{"compound": "Si2ON2 (disilicon dinitride oxide)", "space_group": "Cmc2_1", "system": "O(N), at the defect's most favorable μ limit", "method": "r2SCAN with HSE06 band edges", "remark": "further charges may be stable", "formation energy with Fermi level at valence band top (charge +1) [eV]": -1.96, "formation energy with Fermi level at valence band top (charge 0) [eV]": 2.67, "formation energy with Fermi level at valence band top (charge -1) [eV]": 7.21}
{"compound": "(010)-oriented Ta2FeOsAl2 surface", "space_group": "C2/m", "method": "r2SCAN", "surface energy [J/m²]": 2.6}
{"compound": "CaAuP", "space_group": "Cmcm", "method": "r2SCAN+SOC", "volume [Å³ per atom]": 21, "experiment": "CaAuP (P63/mmc): volume = 20.47 Å³/atom (diffraction)"}
{"compound": "Cu5Au2Si", "space_group": "I4/mmm", "method": "r2SCAN", "electrons per atom (filled shells, Cu 3d)": 9.8, "band centre from the Fermi level (filled shells, Cu 3d) [eV]": -3.25, "electrons per atom (filled shells, Au 5d)": 9.7, "band centre from the Fermi level (filled shells, Au 5d) [eV]": -4.79, "electrons per atom (filled shells, Si 3p)": 3.5, "band centre from the Fermi level (filled shells, Si 3p) [eV]": -4.48}
{"compound": "Cr2AuN", "space_group": "Pmmn", "method": "PET-OMat-S (machine-learned potential)", "remark": "not the ground state", "lowest optical phonon at the zone centre (negative if imaginary) [cm⁻¹]": 76.24}
{"compound": "Co3Cr4(PO4)6", "space_group": "P-1", "system": "600 K", "method": "r2SCAN+U", "median free path (heat carriers) [nm]": 24, "median speed (heat carriers) [km/s]": 3.9, "median lifetime (heat carriers) [ps]": 5.3}
{"compound": "Hf2ZrSnS8", "space_group": "C2/m", "method": "PET-MAD-S 1.6+D3(BJ) (machine-learned potential)", "volume [Å³ per atom]": 23}
{"compound": "CaRuPd2Ga4", "space_group": "R-3m", "method": "r2SCAN", "plasma frequency [eV]": 4.16, "rms Fermi velocity [×10⁵ m/s]": 6.27, "resistivity times mean free path [×10⁻¹⁶ Ω m²]": 19.1, "lowest plasma frequency [eV]": 2.08, "highest plasma frequency [eV]": 4.87, "resistivity times mean free path along best axis [×10⁻¹⁶ Ω m²]": 14.3}
{"compound": "Be8HfNb3", "space_group": "Fmmm", "method": "r2SCAN-L", "density of states within about 0.4 eV of the Fermi level [states/eV per atom]": 0.404}
{"compound": "Na2Ba2UO2S4", "space_group": "P-1", "system": "F(S), crystallographic site 2i, (x, y, z) = (0.32, 0.66, 0.82)", "method": "r2SCAN with HSE06 band edges", "zero phonon line (hole capture at charge 0) [eV]": 1.31, "relaxation energy (hole capture at charge 0) [eV]": 0.53, "mean phonon energy (hole capture at charge 0) [meV]": 56, "lower bound on the Huang Rhys factor (hole capture at charge 0)": 9.5, "classical barrier to nonradiative capture (hole capture at charge 0) [eV]": 0.28, "emission peak if radiative (hole capture at charge 0) [eV]": 0.78}
{"compound": "ordered Mg0.25Cd0.75Te", "space_group": "Amm2", "system": "hole carriers", "method": "HSE06 + SOC", "Seebeck coefficient at 600 K (doping 1e+18 per cm³) [μV/K]": 577, "Seebeck coefficient at 600 K (doping 1e+19 per cm³) [μV/K]": 380, "Seebeck coefficient at 600 K (doping 1e+20 per cm³) [μV/K]": 194, "Seebeck coefficient at 600 K (doping 1e+21 per cm³) [μV/K]": 60}
{"compound": "NbNi2Pt2", "space_group": "C2/c", "method": "r2SCAN", "electrons per atom (filled shells, Nb 4d)": 4.2, "band centre from the Fermi level (filled shells, Nb 4d) [eV]": -3.27, "electrons per atom (filled shells, Ni 3d)": 8.8, "band centre from the Fermi level (filled shells, Ni 3d) [eV]": -1.69, "electrons per atom (filled shells, Pt 5d)": 8.9, "band centre from the Fermi level (filled shells, Pt 5d) [eV]": -3.95}
{"compound": "epsilon-tellurium(IV) iodide", "method": "r2SCANh", "formation energy [eV per atom]": -0.1, "experiment": "TeI4 (phase not stated): formation enthalpy = -41.1 kJ/mol (average from literature data)"}
{"compound": "silica (110) [I-42d]/lanthanum borate (101) [Pnma]", "method": "r2SCAN+rVV10", "shortest distance across [Å]": 1.68}
{"compound": "Ca2SiO4 (calcium orthosilicate)", "space_group": "P-42m", "method": "r2SCAN", "bulk modulus [GPa]": 69, "experiment": "Ca2SiO4 (P21/c): bulk modulus = 103 GPa (powder)"}
{"compound": "HfZr2PtAu2Al3", "space_group": "Amm2", "method": "SevenNet-0 (machine-learned potential)", "volume [Å³ per atom]": 19}
{"compound": "Rb3Cl2Br", "space_group": "P-3m1", "method": "SevenNet-0+D3(BJ) (machine-learned potential)", "lowest optical phonon at the zone centre (negative if imaginary) [cm⁻¹]": 50.88}
{"compound": "wurtzite zinc monoxide", "system": "Cl(O)–Cu(Zn) center", "method": "r2SCAN", "transition level above valence band (+1/0) [eV]": 1.07}
{"compound": "DyMoO4F", "space_group": "P21/c", "method": "r2SCAN", "nearest neighbours (Mo–O) [Å]": 1.73, "nearest neighbours (Dy–F) [Å]": 2.22}
{"compound": "CuBe2GaSe4", "space_group": "I-4", "system": "(103) surface", "method": "r2SCAN", "surface energy [J/m²]": 0.6}
{"compound": "(110)-oriented Cd3Ga2Ge3O12 surface", "space_group": "Ia-3d", "method": "r2SCAN", "surface energy [J/m²]": 1.3}
{"compound": "ScNi2Sn", "space_group": "P6_3/mmc", "method": "r2SCAN", "formation energy [eV per atom]": -0.5}
{"compound": "AuAsO3", "space_group": "C2/m", "system": "600 K", "method": "r2SCAN", "frequency below which heat is carried in 100 nm grains (50%) [cm-1]": 95, "frequency below which heat is carried in 100 nm grains (90%) [cm-1]": 305}
{"compound": "CsTiSnBr6", "space_group": "C2", "method": "r2SCAN+U+rVV10", "other spins edge below the valence band top [eV]": 0.24, "other spins edge above the conduction band bottom [eV]": 0.68}
{"compound": "Hf2Nb3Pt", "space_group": "R-3m", "method": "WC", "density of states within about 0.2 eV of the Fermi level [states/eV per atom]": 0.757}
{"compound": "SrMgZn10", "space_group": "Pmmm", "method": "r2SCAN", "field gradient Vzz (Mg) [×10²¹ V/m²]": 1.01, "field gradient's asymmetry (Mg)": 0.23, "quadrupole coupling size (Mg) [MHz]": 4.87, "highest NQR line (Mg) [MHz]": 1.45}
{"compound": "Ni4PdPt", "space_group": "P4/mmm", "method": "r2SCAN", "energy above competing phases [meV/atom]": 24}
{"compound": "LaRh", "space_group": "P2_1/m", "method": "r2SCAN+SOC", "volume [Å³ per atom]": 24}
{"compound": "SnSe2 (stannic selenide)", "space_group": "I-42d", "method": "r2SCAN", "mean electron effective mass [electron masses]": 0.26, "experiment": "SnSe2 (P-3m1): electron mass = 0.4 m_e (single crystal, effective mass, n-type, uncertainty 0.2)"}
{"compound": "CuHfZr3Ta3O16", "space_group": "P1", "method": "r2SCAN", "density [g/cm³]": 8.41, "cohesive energy [eV/atom]": 7.21}
{"compound": "Mn3Ir", "space_group": "Cmcm", "method": "r2SCAN", "shear modulus [GPa]": 76.5, "Young's modulus [GPa]": 194, "Poisson ratio": 0.27, "density [g/cm³]": 10.6, "hydrostatic bulk modulus [GPa]": 138, "universal anisotropy index": 0.35, "experiment": "Mn3Ir (L12 (AuCu3 type), Pm-3m): density = 11070 kg/m³"}
{"compound": "La2Ir12P7", "space_group": "P-6", "method": "r2SCAN", "plasma frequency [eV]": 1.85, "rms Fermi velocity [×10⁵ m/s]": 1.92, "resistivity times mean free path [×10⁻¹⁶ Ω m²]": 32.4, "lowest plasma frequency [eV]": 1.73, "highest plasma frequency [eV]": 2.07, "resistivity times mean free path along best axis [×10⁻¹⁶ Ω m²]": 25.3}